Q: What cell volume has been measured for Cs3Bi2Br3I6 (P-3m1, Z = 1, synchrotron powder XRD)?
A: 604.9 Å³.

Q: What cell volume has been measured for SrCeN2 (R-3m, hexagonal axes, Z = 3, diffraction)?
A: 204 Å³.

Q: What cell volume has been measured for Cr2O3 (hexagonal, R-3c, hexagonal axes, 30 atoms per cell)?
A: 288.7 Å³.

Q: What cell volume has been measured for UAsSe (P4/nmm, Z = 2, diffraction)?
A: 132.7 Å³.

Task: give the experimental result for CaPdPb (Pnma, 12 atoms per cell, powder X-ray diffraction).
Answer: cell volume 279.9 Å³

Task: give the experimental result for CrCl2 (Pnnm, 6 atoms per cell, diffraction).
Answer: cell volume 137.3 Å³

Task: give the experimental result for SrSO4 (Pnma, 24 atoms per cell, diffraction).
Answer: cell volume 308 Å³

Task: give the experimental result for Yb3Ni13B2 (P6/mmm, Z = 1, 298 K).
Answer: cell volume 226 Å³